Simulation summary

crystal; symmetry; case; functional; mean atomic volume [Å3/atom]; lab value
NiAuBa2Sb2; P-6m2, No. 187; -; DFT-r2SCAN; 30; -
SnTa5; Cmmm, No. 65; -; DFT-PBEsol; 18; -
L12-ordered PtFe3; -; -; DFT-r2SCAN; 13; volume 14.49 Å³/atom (diffraction)
Al3Ni4Nb2Ge3; I4/mmm, No. 139; pressure: 20 GPa; MACE-MPA-0 (machine-learned potential); 12; -
La5TlSe8; I-4, No. 82; -; r2SCAN+rVV10; 27; -
SrNi3C4O12; R32, No. 155; -; r2SCAN+U; 10; -
Sc2Fe3Si4; P21/c; -; DFT-r2SCAN; 14; -
MgZnLa2In2; C2/m; -; r2SCAN+SOC; 28; -